Calculations on Y8P3I8 (space group R-3m) with r2SCAN+rVV10 yield a volume of 31.7 Å³ per atom.
With hybrid DFT (HSE06), we obtain for Li$_2$HgO$_2$ (space group No. 139) a calculated band gap of 2.11 eV.
Calculations on CaPdSb (space group No. 216) with DFT (r2SCAN) yield a density of 6.14 g/cm³, an energy above competing phases of 110 meV/atom, a cohesive energy of 3.81 eV/atom and a states at Fermi level of 0.74 per eV per atom.
Calculations on Ca$_4$Bi$_3$Sb (space group No. 221) with r2SCAN, for the best-conducting or the mean polarisation yield an energy of the lowest plasmon for the best-conducting or the mean polarisation of 2.14 eV.
With DFT (r2SCAN), we obtain for CsLaF$_4$ (space group No. 123) a net moment of 0.00 μB per atom.
Measurements on KSnSb (P63mc) find a volume of 35.89 Å³/atom (diffraction). Calculations on KSnSb (space group P63mc) with DFT-PBEsol yield a volume of 35.8 Å³ per atom.
With DFT-PBE, we obtain for Nb substituting for W in WReO6 (space group P4/mmm) (1 in 4) (remark: doubtful) a substitution energy of -0.89 eV.
Calculations on Tl$_2$In$_2$Te$_3$ (space group No. 166) (non-spin-polarized) with r2SCAN+rVV10 yield a calculated band gap of 0.00 eV.